{"formula": "Au3Mg2Zn", "sg": "P4/mmm, #123", "xc": "r²SCAN", "convex hull distance ΔE_hull [meV/atom]": 3, "crystal binding energy relative to isolated atoms [eV per atom]": 3.01, "DOS at the Fermi level [per eV per atom]": 0.25, "unrenormalized Sommerfeld coefficient γ0 [mJ/(mol K²)]": 3.54, "crystal density [g/cm³]": 11.59, "formation energy per atom including spin-orbit coupling [eV per atom]": -0.493}
{"formula": "Mg2GaPN4", "sg": "Pmn21", "xc": "r²SCAN", "heat capacity Cv at 50 K [J/(mol K)]": 8.0, "heat capacity Cv at 100 K [J/(mol K)]": 35.2, "heat capacity Cv at 200 K [J/(mol K)]": 90.4, "heat capacity Cv at 298 K [J/(mol K)]": 128.0, "heat capacity Cv at 600 K [J/(mol K)]": 174.4, "heat capacity Cv at 1000 K [J/(mol K)]": 189.6}
{"formula": "AlNi15Zn4", "sg": "P4/mmm, #123", "xc": "r²SCAN", "convex hull distance ΔE_hull [meV/atom]": 18, "crystal binding energy relative to isolated atoms [eV per atom]": 4.13, "DOS at the Fermi level [per eV per atom]": 0.63, "unrenormalized Sommerfeld coefficient γ0 [mJ/(mol K²)]": 29.4, "crystal density [g/cm³]": 8.82}
{"formula": "Co(0001) surface", "sg": "P6/mmm, #191", "case": "4.0 Å thick layer", "xc": "PBEsol+DMFT", "Sommerfeld coefficient [mJ/(mol K²)]": 12.25}
{"formula": "Zr3Ti3Zn2Si", "sg": "P-62m", "xc": "PBEsol+DMFT", "Sommerfeld coefficient [mJ/(mol K²)]": 37.683}
{"formula": "Cu4MnZr", "sg": "F-43m, #216", "xc": "r²SCAN", "convex hull distance ΔE_hull [meV/atom]": 32, "crystal binding energy relative to isolated atoms [eV per atom]": 4.21, "DOS at the Fermi level [per eV per atom]": 0.68, "unrenormalized Sommerfeld coefficient γ0 [mJ/(mol K²)]": 9.60, "crystal density [g/cm³]": 8.01}
{"formula": "FeRu6W", "sg": "P4/mmm, #123", "xc": "PBEsol+DMFT", "remark": "not the ground state", "Sommerfeld coefficient [mJ/(mol K²)]": 38.808}
{"formula": "GaInS3SeZn", "sg": "P1, #1", "xc": "r²SCAN", "entropy of lattice vibrations at 50 K [J/(mol K)]": 28.0, "entropy of lattice vibrations at 100 K [J/(mol K)]": 77.7, "entropy of lattice vibrations at 200 K [J/(mol K)]": 163.1, "entropy of lattice vibrations at 298 K [J/(mol K)]": 224.0, "entropy of lattice vibrations at 600 K [J/(mol K)]": 339.5, "entropy of lattice vibrations at 1000 K [J/(mol K)]": 427.7}
{"formula": "Sc2PdAgGa4", "sg": "Amm2", "xc": "r²SCAN", "convex hull distance ΔE_hull [meV/atom]": 48, "crystal binding energy relative to isolated atoms [eV per atom]": 3.90, "DOS at the Fermi level [per eV per atom]": 0.28, "unrenormalized Sommerfeld coefficient γ0 [mJ/(mol K²)]": 5.20, "crystal density [g/cm³]": 7.05}
{"formula": "TaNiPd6", "sg": "I4/mmm", "xc": "r²SCAN", "convex hull distance ΔE_hull [meV/atom]": 26, "crystal binding energy relative to isolated atoms [eV per atom]": 4.95, "DOS at the Fermi level [per eV per atom]": 0.34, "unrenormalized Sommerfeld coefficient γ0 [mJ/(mol K²)]": 6.40, "crystal density [g/cm³]": 12.5, "formation energy per atom including spin-orbit coupling [eV per atom]": -0.302}
{"formula": "MoSnS2Te2", "sg": "P-3m1", "xc": "PBEsol+DMFT", "Sommerfeld coefficient [mJ/(mol K²)]": 6.438}
{"formula": "MgMnGe2O6", "sg": "C2/c", "xc": "r2SCAN+U", "entropy of lattice vibrations at 50 K [J/(mol K)]": 7, "entropy of lattice vibrations at 100 K [J/(mol K)]": 37, "entropy of lattice vibrations at 200 K [J/(mol K)]": 110, "entropy of lattice vibrations at 298 K [J/(mol K)]": 175, "entropy of lattice vibrations at 600 K [J/(mol K)]": 321, "entropy of lattice vibrations at 1000 K [J/(mol K)]": 441}
{"formula": "BaRh2In", "sg": "R-3m", "xc": "r²SCAN", "crystal binding energy relative to isolated atoms [eV per atom]": 4.23, "DOS at the Fermi level [per eV per atom]": 0.89, "unrenormalized Sommerfeld coefficient γ0 [mJ/(mol K²)]": 8.40, "crystal density [g/cm³]": 7.34}
{"formula": "Mg2ScSn", "sg": "P4/mmm, #123", "xc": "r2SCAN, harmonic", "band-edge frequency ratio f_upper/f_lower of the first phononic bandgap calculated with r2SCAN (1 if no gap exists)": 1, "zero-point energy (r2SCAN) [meV/atom]": 33.1, "entropy of lattice vibrations at 298 K at the r2SCAN level [J/(mol K)]": 126.0}
{"formula": "Fe2PdRh", "sg": "P4/mmm, #123", "xc": "r²SCAN", "convex hull distance ΔE_hull [meV/atom]": 67, "crystal binding energy relative to isolated atoms [eV per atom]": 4.85, "DOS at the Fermi level [per eV per atom]": 0.77, "unrenormalized Sommerfeld coefficient γ0 [mJ/(mol K²)]": 7.24, "crystal density [g/cm³]": 9.78}
{"formula": "Ba2Au12Al7", "sg": "P-6", "xc": "r²SCAN", "convex hull distance ΔE_hull [meV/atom]": 83, "crystal binding energy relative to isolated atoms [eV per atom]": 3.85, "DOS at the Fermi level [per eV per atom]": 0.31, "unrenormalized Sommerfeld coefficient γ0 [mJ/(mol K²)]": 15.3, "crystal density [g/cm³]": 11.55, "formation energy per atom including spin-orbit coupling [eV per atom]": -0.515}
{"formula": "amorphous Ge0.68Ti0.32O2", "xc": "r2SCAN+rVV10", "remark": "a learned potential made the glass", "S_vib(300 K) [k_B per atom]": 2.27, "zero-point energy per atom [meV/atom]": 78.0}
{"formula": "SrPd2SiAs", "sg": "I4mm", "xc": "r²SCAN", "convex hull distance ΔE_hull [meV/atom]": 87, "crystal binding energy relative to isolated atoms [eV per atom]": 4.35, "DOS at the Fermi level [per eV per atom]": 0.42, "unrenormalized Sommerfeld coefficient γ0 [mJ/(mol K²)]": 4.90, "crystal density [g/cm³]": 7.05}
{"formula": "As2Bi2Rh3", "sg": "P21/c, #14", "xc": "r²SCAN", "convex hull distance ΔE_hull [meV/atom]": 81, "crystal binding energy relative to isolated atoms [eV per atom]": 4.14, "DOS at the Fermi level [per eV per atom]": 0.61, "unrenormalized Sommerfeld coefficient γ0 [mJ/(mol K²)]": 10.08, "crystal density [g/cm³]": 10.28, "formation energy per atom including spin-orbit coupling [eV per atom]": -0.302}
{"formula": "Ag3Au3Sn2", "sg": "C2/m, #12", "xc": "r²SCAN", "convex hull distance ΔE_hull [meV/atom]": 98, "crystal binding energy relative to isolated atoms [eV per atom]": 3.17, "DOS at the Fermi level [per eV per atom]": 0.29, "unrenormalized Sommerfeld coefficient γ0 [mJ/(mol K²)]": 5.52, "crystal density [g/cm³]": 12.41, "formation energy per atom including spin-orbit coupling [eV per atom]": 0.006}
{"formula": "La5ZnPb3", "sg": "P63/mcm", "xc": "r²SCAN", "convex hull distance ΔE_hull [meV/atom]": 38, "crystal binding energy relative to isolated atoms [eV per atom]": 3.98, "DOS at the Fermi level [per eV per atom]": 0.77, "unrenormalized Sommerfeld coefficient γ0 [mJ/(mol K²)]": 16.20, "crystal density [g/cm³]": 7.88, "formation energy per atom including spin-orbit coupling [eV per atom]": -0.714}
{"formula": "Ag6Mg7Rh2Sc", "sg": "I4mm, #107", "xc": "PBEsol+DMFT", "Sommerfeld coefficient [mJ/(mol K²)]": 13.07}
{"formula": "LaMgCoAl2", "sg": "P4/mmm", "xc": "r²SCAN", "convex hull distance ΔE_hull [meV/atom]": 109, "crystal binding energy relative to isolated atoms [eV per atom]": 3.83, "DOS at the Fermi level [per eV per atom]": 0.18, "unrenormalized Sommerfeld coefficient γ0 [mJ/(mol K²)]": 2.10, "crystal density [g/cm³]": 4.57}
{"formula": "GaNiSr6", "sg": "Amm2, #38", "xc": "r²SCAN", "convex hull distance ΔE_hull [meV/atom]": 84, "crystal binding energy relative to isolated atoms [eV per atom]": 2.35, "DOS at the Fermi level [per eV per atom]": 0.79, "unrenormalized Sommerfeld coefficient γ0 [mJ/(mol K²)]": 14.96, "crystal density [g/cm³]": 3.16}
{"formula": "Ag2HfZn9", "sg": "R-3m, #166", "xc": "r²SCAN", "convex hull distance ΔE_hull [meV/atom]": 66, "crystal binding energy relative to isolated atoms [eV per atom]": 2.17, "DOS at the Fermi level [per eV per atom]": 0.30, "unrenormalized Sommerfeld coefficient γ0 [mJ/(mol K²)]": 8.4, "crystal density [g/cm³]": 8.98, "formation energy per atom including spin-orbit coupling [eV per atom]": -0.058}
{"formula": "CuInSe2", "sg": "P3m1, #156", "expt.": "CuInSe2 (I-42d): linear thermal expansion coefficient = 6.6 10⁻⁶/K, linear thermal expansion coefficient = 9.15 10⁻⁶/K (in the basal plane, 300 K, powder X-ray diffraction), linear thermal expansion coefficient = 8.6 10⁻⁶/K (along c)", "xc": "PBEsol", "lowest optical phonon frequency at Γ (imaginary shown as negative) [cm-1]": 29.39, "isotropically averaged linear thermal expansion coefficient (TEC) at room temperature [ppm/K]": 7.091, "α⊥c(300 K) [ppm/K]": 7.085, "αc at room temperature [ppm/K]": 7.104, "Grüneisen constant γ at room temperature": 0.763, "CP(T = 300 K) [J/(mol K)]": 96.24}
{"formula": "HfIn", "sg": "P2/m, #10", "xc": "r²SCAN", "convex hull distance ΔE_hull [meV/atom]": 60, "crystal binding energy relative to isolated atoms [eV per atom]": 4.58, "DOS at the Fermi level [per eV per atom]": 0.72, "unrenormalized Sommerfeld coefficient γ0 [mJ/(mol K²)]": 3.38, "crystal density [g/cm³]": 11.33, "formation energy per atom including spin-orbit coupling [eV per atom]": -0.199}
{"formula": "amorphous La0.5Ti0.5O1.75", "xc": "r2SCAN+rVV10", "remark": "a learned potential made the glass", "S_vib(300 K) [k_B per atom]": 2.60, "zero-point energy per atom [meV/atom]": 63.8}
{"formula": "YAgAl", "sg": "Imm2", "xc": "r²SCAN", "convex hull distance ΔE_hull [meV/atom]": 0.0, "crystal binding energy relative to isolated atoms [eV per atom]": 4.00, "DOS at the Fermi level [per eV per atom]": 0.46, "unrenormalized Sommerfeld coefficient γ0 [mJ/(mol K²)]": 3.27, "crystal density [g/cm³]": 5.76}
{"formula": "CMgN2", "sg": "R-3m, #166", "xc": "r2SCAN, harmonic", "band-edge frequency ratio f_upper/f_lower of the first phononic bandgap calculated with r2SCAN (1 if no gap exists)": 1.26, "zero-point energy (r2SCAN) [meV/atom]": 111.1, "entropy of lattice vibrations at 298 K at the r2SCAN level [J/(mol K)]": 56.4}
{"formula": "Zn2MoO4(TeO3)", "sg": "P21", "xc": "r²SCAN", "entropy of lattice vibrations at 50 K [J/(mol K)]": 28, "entropy of lattice vibrations at 100 K [J/(mol K)]": 81, "entropy of lattice vibrations at 200 K [J/(mol K)]": 180, "entropy of lattice vibrations at 298 K [J/(mol K)]": 257, "entropy of lattice vibrations at 600 K [J/(mol K)]": 421, "entropy of lattice vibrations at 1000 K [J/(mol K)]": 554}
{"formula": "Al3GaY2", "sg": "Pmm2, #25", "xc": "r²SCAN", "convex hull distance ΔE_hull [meV/atom]": 35, "crystal binding energy relative to isolated atoms [eV per atom]": 4.24, "DOS at the Fermi level [per eV per atom]": 0.38, "unrenormalized Sommerfeld coefficient γ0 [mJ/(mol K²)]": 5.34, "crystal density [g/cm³]": 4.37}